Simulation summary

* TaAu2 in I4/mmm, #139: DFT-r2SCAN volume per atom 17.3 A^3/atom
* SiH2Br2 in Fdd2, #43: r2SCAN+rVV10 volume per atom 22.9 A^3/atom
* In2ZrF6 in P-3m1, #164: DFT-r2SCAN volume per atom 21.2 A^3/atom
* chalcostibite CuSbS2 in Pnma, -2.4% biaxial strain in the (001) plane: PET-OMat-S+D3(BJ) (machine-learned potential) volume per atom 19.5 A^3/atom [experiment: unstrained CuSbS2 (Pnma): volume = 20.69 Å³/atom (diffraction)]
* Ti2CrRh in P4/mmm: DFT-r2SCAN volume per atom 14.1 A^3/atom
* Y3BiN2 in I4/mmm: DFT-r2SCAN volume per atom 20.6 A^3/atom
* Hf4ZrS6Se4 in P3m1, #156, at 2 GPa: rev-vdW-DF2 volume per atom 22.0 A^3/atom
* KPb2Br5 in P21/c: r2SCAN+rVV10 volume per atom 31.1 A^3/atom